Simulation summary

[PET-OMAD-S (machine-learned potential)] CsCl-type BrCs: cell volume per atom = 38.1 Å³/atom
[r2SCAN] NTa [P6_3/mmc]: cell volume per atom = 10.6 Å³/atom; vs experimental value: volume = 9.89 Å³/atom (diffraction)
[r2SCAN] Ag2FeO4Zn [P2/m]: cell volume per atom = 11.8 Å³/atom
[r2SCAN] Li5P6Pt6 [Im-3m]: cell volume per atom = 15.3 Å³/atom
[LAK] Ge2Si [I41/amd], +1% biaxial strain in the (001) plane: cell volume per atom = 23.1 Å³/atom
[r2SCAN] F4Mn [I4_1md]: cell volume per atom = 11.4 Å³/atom
[r2SCAN] B2Ni5Si [I4/mcm]: cell volume per atom = 9.3 Å³/atom
[r2SCAN+rVV10] La3Th [I4/mcm]: cell volume per atom = 34.2 Å³/atom